1. NiPNO5 (#31): r2SCAN+U+rVV10 (remark: without LO-TO splitting) highest zone-center phonon frequency 2031 cm-1
2. Ni4CdSc (#216): MACE-MPA-0 (machine-learned potential) (remark: without LO-TO splitting) highest zone-center phonon frequency 278 cm-1
3. Fe2P2O7 (#2): r2SCAN+U (remark: has imaginary modes; without LO-TO splitting) highest zone-center phonon frequency 1115 cm-1
4. CaBa3O4 (#38): r2SCAN (remark: has imaginary modes; without LO-TO splitting) highest zone-center phonon frequency 334 cm-1
5. Nb3TaGa2O12 (#12): r2SCAN (remark: without LO-TO splitting) highest zone-center phonon frequency 845 cm-1
6. C12H12Br2CdN2O2 (#2): r2SCAN+rVV10 (remark: without LO-TO splitting) highest zone-center phonon frequency 3200 cm-1
7. InLiGeS4 (#82): PBEsol+D3 (remark: without LO-TO splitting) highest zone-center phonon frequency 414 cm-1
8. MoW3S8 (#187): r2SCAN+rVV10 (remark: without LO-TO splitting) highest zone-center phonon frequency 473 cm-1
9. zircon-type VYbO4: LDA (remark: without LO-TO splitting) highest zone-center phonon frequency 914 cm-1; vs experiment: highest zone-centre phonon = 898 cm⁻¹ (Raman)
10. Sb3Se2 (#166): HSE06 (remark: without LO-TO splitting) highest zone-center phonon frequency 188 cm-1
11. MgZn2O3 (Imm2): r2SCAN (remark: without LO-TO splitting) highest zone-center phonon frequency 545 cm-1